Computed values

Formula, Space group, System, Functional, Remark, Result, measured
Ti8C2N, "C2/m, monoclinic", -, r2SCAN meta-GGA, -, unscreened Drude ħω_p 2.51 eV; lowest unscreened intraband plasma energy over electric-field directions 2.28 eV; lowest plasmon energy ħω_pl 14.16 eV; solar absorptance of an opaque sample 47 %; light transmittance τv of a 10 nm layer 25 %; width of the hyperbolic frequency range 0.00 eV, -
tetragonal Mn3Ge, "I4/mmm, tetragonal", -, r2SCAN meta-GGA, -, rms vibrational amplitude of manganese along a single axis at T = 298 K 0.069 Å; rms vibrational amplitude of germanium along a single axis at T = 298 K 0.068 Å, -
In2GeSe4, "C2/m, monoclinic", -, r2SCAN+rVV10, has imaginary modes; without LO-TO splitting, highest optical phonon frequency at Γ 198 cm^-1, -
tricalcium tungstate, "R-3, rhombohedral", "Ni substituting for W (Ni_W), site 3a at 0 0 0", r2SCAN with HSE06 band edges, -, zero-phonon line energy E_ZPL for capture of an electron by the defect with charge -1 2.69 eV; reorganisation energy λ for electron capture by a centre of charge -1 0.83 eV; mean phonon energy ħω for electron capture at q = -1 65 meV; lower bound to the Huang-Rhys S factor for electron capture at a centre in charge state -1 12.6; classical electron capture barrier ΔEb (initial charge -1) 1.05 eV; emission peak energy for radiative electron capture in charge state -1 1.87 eV, -
SrNiLiGa, R3m, -, PET-OMat-S (machine-learned potential), -, lowest ω_opt(Γ) (< 0 if imaginary) 77.89 cm^-1, -
B2 LiPd, -, -, r2SCAN meta-GGA, -, atomic volume 13.0 Å3/atom, volume = 13.31 Å³/atom (diffraction)
spinel nickel germanate, -, -, r2SCAN+U+rVV10, -, magnetic moment per atom 0.00 μB per atom, -
HfRh3, Pm-3m, -, vdW-DF-cx, -, magnetic moment per atom 0.00 μB per atom, -
HfFe4Ga, F-43m, -, r2SCAN meta-GGA, -, Fe–Fe nearest-neighbor distance 2.42 Å; nearest-neighbour Fe–Ga distance 2.85 Å; nearest-neighbour Hf–Fe distance 2.85 Å, -
intermetallic Ti8FeNi3, "P4/mmm, tetragonal", -, r2SCAN meta-GGA, -, atomic volume 14.3 Å3/atom, -
P6/mmm YCu5(10-10) on Fm-3m MgO(100), -, -, r2SCAN+rVV10 with HSE06 band edges, this method failed a lab check: a barrier's change between two metals on one substrate, Schottky barrier height for electrons 2.42 eV; Schottky barrier height for holes 4.28 eV, -
rutile germanium oxide, -, -, G0W0 with the Wannier-Mott model (from r2SCAN), with the binding by the Wannier-Mott model, calculated Eg^opt (G0W0+BSE) 4.21 eV; lowest G₀W₀-BSE excitation energy at Q = 0 4.21 eV, "band gap = 4.68 eV (rutile, 10 K, optical absorption)"
Cd4BeTe5, R3m, -, DFT (PBEsol), -, lowest ω_opt(Γ) (< 0 if imaginary) 21.63 cm^-1, -
intermetallic Ba3Zn4In2, "C2/m, monoclinic", -, r2SCAN meta-GGA, -, mean Bader charge on barium atoms 1.18 e; mean Bader charge on zinc atoms -0.58 e; mean Bader charge on indium atoms -0.61 e, -
lanthanum tantalum oxide (La3TaO7), "Cmmm, orthorhombic", -, r2SCAN meta-GGA, -, mean Bader atomic volume of lanthanum 18.8 Å3; mean Bader atomic volume of tantalum 9.0 Å3; mean Bader atomic volume of oxygen 14.8 Å3, -
sodium zinc bromide (Na6ZnBr8), "Fm-3m, cubic", -, r2SCAN+rVV10, -, mean Bader charge on sodium atoms 0.87 e; mean Bader charge on zinc atoms 1.10 e; mean Bader charge on bromine atoms -0.79 e, -
K2Pt(H2O2)(CN)4, "C2/c, monoclinic", -, r2SCAN meta-GGA, -, ΔE(VB1–VB2) 1.69 eV, -
LiV2(PO4)3, P21/c, -, HSE06 hybrid DFT, -, calculated direct band gap 2.72 eV, -
CuGe3As4, "Pmn2_1, orthorhombic", -, r2SCAN meta-GGA, -, "plasma energy ħω_p 3.37 eV; vF,rms 7.63 ×10⁵ m/s; ρ·λ 34.5 ×10⁻¹⁶ Ω m²; minimum unscreened plasma frequency 1.20 eV; maximum plasma frequency 5.53 eV; product of resistivity and electron mean free path along the most favourable axis 13.4 ×10⁻¹⁶ Ω m²", -
amorphous C0.58Si0.42 (2.582 g/cc), -, -, r2SCAN+rVV10, a learned potential made the glass, minimum thermal conductivity at 300 K (Cahill-Pohl model) 1.6 W m⁻¹ K⁻¹; Cahill minimum lattice thermal conductivity κ_min at high temperature 2.4 W m⁻¹ K⁻¹; longitudinal sound velocity 10.2 km s⁻¹; shear wave velocity 6.37 km s⁻¹, -
Ba3Sb2O6(01-1), "P-1, triclinic", "top layer Ba, then O, from the bulk band edges", r2SCAN meta-GGA, -, valence band maximum below the vacuum level 3.63 eV, -
intermetallic ScZr2Ru2, "Cmcm, orthorhombic", -, r2SCAN meta-GGA, -, ε2^inter(3 eV) 18; ε2^inter(5 eV) 12, -
LiNbO3-type zinc metastannate, -, "Li substituting for Zn (Li_Zn), in the growth that favours it most", r2SCAN with HSE06 band edges, -, energy of formation for net charge +1 with the electron chemical potential at the VBM 1.26 eV; energy of formation for net charge 0 with the electron chemical potential at the VBM 1.92 eV; energy of formation for net charge -1 with the electron chemical potential at the VBM 2.71 eV, -
YSb3S6, "P2_1/m, monoclinic", holes, HSE06 + SOC, -, thermopower S with 1e+18 carriers/cm³ at 600 K 614 uV/K; thermopower S with 1e+19 carriers/cm³ at 600 K 415 uV/K; thermopower S with 1e+20 carriers/cm³ at 600 K 218 uV/K; thermopower S with 1e+21 carriers/cm³ at 600 K 43 uV/K, -
MoSb2, C2/m, -, r2SCAN meta-GGA, -, occupation n_4d per Mo atom 5.6; EF-referenced center of mass of the occupied Mo 4d partial DOS -2.58 eV; occupation n_5s per Sb atom 1.6; EF-referenced center of mass of the occupied Sb 5s partial DOS -10.05 eV; occupation n_5p per Sb atom 3.2; EF-referenced center of mass of the occupied Sb 5p partial DOS -3.96 eV, -
Pm-3m HoMg(110) on R-3c LaAlO3(11-20), -, -, r2SCAN+rVV10, -, closest atomic contact across the interface 2.11 Å; interfacial dipole 0.94 eV, -
magnesium hydroxyfluoride, "Pnma, orthorhombic", at 300 K, r2SCAN meta-GGA, -, 90% quantile of the κL-weighted phonon frequency distribution for a 100 nm grain size 283 cm^-1, -
wurtz-stannite CdLi2GeO4, -, -, r2SCAN meta-GGA, -, formation energy per atom -1.94 eV atom⁻¹, -
intermetallic Sr3Au3Al2, "Cmcm, orthorhombic", -, r2SCAN meta-GGA, -, nearest-neighbour Au–Al distance 2.61 Å; nearest-neighbour Sr–Au distance 3.17 Å, -
manganese(II) titanate, "Pnma, orthorhombic", -, GW (G0W0@HSE06), not the ground state, calculated band gap 3.03 eV, -
Rb3SbBr6, "Fm-3m, cubic", at 1.5 GPa, SCAN, -, calculated minimum vertical band gap 3.070 eV, -
RuSeS, "P2_13, cubic", -, r2SCAN meta-GGA, -, F_vib(50 K) 47 meV atom⁻¹; F_vib(100 K) 46 meV atom⁻¹; F_vib(200 K) 35 meV atom⁻¹; F_vib(298 K) 16 meV atom⁻¹; F_vib(600 K) -85 meV atom⁻¹; F_vib(1000 K) -276 meV atom⁻¹, -